hexagonal Zr3Ir2RhIn3 (No. 189) by OFR2 => cell volume per atom 18 Å3/atom
ullmannite-type IrSbS by r²SCAN => cell volume per atom 19 Å3/atom [lab value: IrSbS (Pca21): volume = 18.23 Å³/atom (diffraction)]
tetragonal KBaBiO4 (No. 129) by r²SCAN => cell volume per atom 17 Å3/atom
rhombohedral Cs4ZnSb2 (No. 166) by r2SCAN+SOC => cell volume per atom 53 Å3/atom
orthorhombic Ba2HfAs3 (No. 63) by r2SCAN+rVV10 => cell volume per atom 30 Å3/atom
tetragonal WCr4 (No. 87) by r²SCAN => cell volume per atom 13 Å3/atom
orthorhombic Sb2O5 (No. 62) by r²SCAN => cell volume per atom 12 Å3/atom [lab value: Sb2O5 (C2/c): volume = 11.37 Å³/atom (diffraction)]
Heusler Co2MnGa (Fm-3m), +4.5% uniaxial strain along [111] by DFT-LDA => cell volume per atom 11 Å3/atom
scheelite-type SrMoO4, +4.5% biaxial strain in the (100) plane by r2SCAN+rVV10 => cell volume per atom 15 Å3/atom [lab value: unstrained SrMoO4 (I41/a): volume = 14.71 Å³/atom (diffraction)]
orthorhombic FeZrF7 (No. 71) by r2SCAN+U+rVV10 => cell volume per atom 13 Å3/atom
cubic Dy2Mn2O7 (No. 227) by r²SCAN => cell volume per atom 11 Å3/atom
orthorhombic TiVGe2 (No. 25), -3% biaxial strain in the (100) plane by PET-OMAD-S (machine-learned potential) => cell volume per atom 15 Å3/atom
monoclinic Mg2Pt4Zn3 (No. 12) by r²SCAN => cell volume per atom 15 Å3/atom
SrEuAu2Sb2 (P-3m1) by r2SCAN+rVV10 => cell volume per atom 27 Å3/atom
tetragonal ordered La3Ga0.75Al0.25 (No. 123) by r²SCAN => cell volume per atom 30 Å3/atom
orthorhombic BiSc4Se3 (No. 47) by r²SCAN => cell volume per atom 22 Å3/atom